First-principles data

At the GW (G0W0@PBEsol) level, In2AlAs3 [I-4m2] shows a theoretical direct gap E$_{g}$,dir of 0.949 eV.
At the PBE0@PBE level, ordered In$_{0.75}$Ga$_{0.25}$P [P$\bar{4}$3m, No. 215] ([110] axis strained uniaxially by -2.4%) shows a theoretical direct gap E$_{g}$,dir of 2.232 eV. When In0.75Ga0.25P (P63mc) is measured, the band gap is 1.6 eV (nanostructure, 10 K, photoluminescence assigned to band-to-band emission).